First-principles data

r²SCAN gives LaFeGa3 [Pm-3m] a wavelength of the dip in reflectivity of 480 nm and a dip reflectance of 43 %.

PBEsol predicts that Cd4As5P3 [P2] has a volume per atom of 24 A^3/atom.

r²SCAN gives SrCoZr2N4 [Cmcm] a theoretical electronic band gap of 0.5 eV.

r²SCAN gives Nb4CTe5 [C2/m] an absorptive part of the interband relative permittivity at 3 eV of 14 and an absorptive part of the interband relative permittivity at 5 eV of 9.5.

BEEF-vdW predicts that CaB6 [Pm-3m] has a volume per atom of 10 A^3/atom. Measurements on CaB6 (Pm-3m) find a volume of 10.21 Å³/atom (diffraction).

r²SCAN predicts that HfIrAl5 [P4/mmm] has a PDOS(EF) of hafnium 5d orbitals per eV per atom of Hf of 0.69, a PDOS(EF) of iridium 5d orbitals per eV per atom of Ir of 0.26 and a PDOS(EF) of aluminum 3p orbitals per eV per atom of Al of 0.18.

r²SCAN predicts that HfTiO4 [P-1] has a relative change in cell parameter a (%) for a relative volume change of 1% of 0.27, a relative change in lattice constant b (%) for a volume expansion of 1% of 0.31 and a Δc/c0 in percent at a ΔV/V0 of 1% of 0.47.

r2SCAN + SOC gives hole transport in CsNa3P4O12·4H2O [Imm2] (remark: The holes are so heavy that they may hop rather than move in bands, which the calculation assumes) a thermopower S with 1e+18 carriers/cm³ at 900 K of 819 μV K⁻¹, a thermopower S with 1e+19 carriers/cm³ at 900 K of 620 μV K⁻¹, a thermopower S with 1e+20 carriers/cm³ at 900 K of 422 μV K⁻¹ and a thermopower S with 1e+21 carriers/cm³ at 900 K of 222 μV K⁻¹.

r2SCAN+rVV10 shifted to the HSE06 gap gives K2H4TeO6 [C2/c] a refractive index extrapolated to infinite wavelength of 1.59, a high-frequency dielectric constant of 2.52, a RI at 589 nm of 1.60, a birefringence in the long-wavelength limit of 0.029, a 589 nm birefringence of 0.028 and an Abbe no. of 54.

PET-MAD-S 1.6 (machine-learned potential) predicts that HgAsP [Pbcm] (m/n superlattice, m = 2, n = 2) (remark: doubtful: it relaxed to a cell whose proportions differ from the given one's by over 8%) has a volume per atom of 25 A^3/atom.

r2SCAN with HSE06 band edges gives a Fe-for-Mg substitution in Mg4Sb2O9 [P-3c1] (4d position, fractional coordinates 1/3, 2/3, 0.31) a number of unpaired electrons (q = +3) of 3, a number of unpaired electrons (q = +1) of 5 and a number of unpaired electrons (q = 0) of 4.

r²SCAN predicts that Co2Sn3 [P63/mmc] has a single-crystal elastic constant C11 of 148 GPa, a single-crystal elastic constant C12 of 65.7 GPa, a single-crystal elastic constant C13 of 62.4 GPa, a single-crystal elastic constant C33 of 174 GPa and a single-crystal elastic constant C44 of 66.8 GPa.

HSE06 gives BiAlTeO6 [P312] a theoretical electronic band gap of 3.9 eV.

RPBE gives the (010) facet of ThRu2Si [Cmcm] a RPBE molecular adsorption energy of N2 of -0.86 eV.

r²SCAN predicts that Ca3CuIrO6 [C2/c] has a single-crystal elastic constant C44 of 50.1 GPa, a single-crystal elastic constant C55 of 67.0 GPa, a single-crystal elastic constant C66 of 54.1 GPa, a single-crystal elastic constant C15 of 13.8 GPa, a single-crystal elastic constant C25 of -2.9 GPa and a single-crystal elastic constant C35 of -6.7 GPa.

r2SCAN+rVV10 predicts that Ca6Te5Se [C2/m] has a bulk modulus K of 43 GPa.

r²SCAN gives NiPdPtZn [I-4m2] a L* of 83, an a* value of -2, a CIE 1976 b* coordinate of 0.00 and a CIELAB chroma C* of 2.

r²SCAN gives the (100) facet of HfNiIrAl [F-43m] (HfAl termination above NiIr) an E_vac − EF of 3.8 eV.

r²SCAN gives YAu2ZnAl [I-4m2] a L* of 78, an a* value of 10, a CIE 1976 b* coordinate of 3 and a CIELAB chroma C* of 11.

r²SCAN gives La2Cu3AuGa4 [P-4m2] a plasma frequency ωp of 4.89 eV, a root-mean-square Fermi velocity of 5.30 ×10⁵ m/s, a ρλ of 11.9 ×10⁻¹⁶ Ω m², a minimum unscreened plasma frequency of 4.16 eV, a max. plasma freq. of 5.22 eV and a ρλ along the most favorable axis of 10.5 ×10⁻¹⁶ Ω m².

r²SCAN predicts that Cr2Rh3Ir4 [C2/m] has a Bader volume averaged over Cr sites of 9.1 Å^3, a Bader volume averaged over Rh sites of 13.9 Å^3 and a Bader volume averaged over Ir sites of 16.0 Å^3.

r2SCAN+rVV10 with HSE06 band edges gives P6222 NbSi2(10-10) on P4/nmm NdSF(001) (remark: this method failed a lab check: a barrier's change between two metals on one substrate; 4f levels left out) a ΦBn of -0.03 eV and a ΦBp of 2.08 eV.

PBEsol predicts that Fe3Al2Si3 [P-1] has a theoretical electronic band gap of 0.2 eV. In the lab, Fe3Al2Si3 (P-1) shows a band gap of 0.18 eV (polycrystal, Arrhenius plot of resistivity).

HSE06 gives YGaF6 [Fm-3m] a volume per atom of 17 A^3/atom.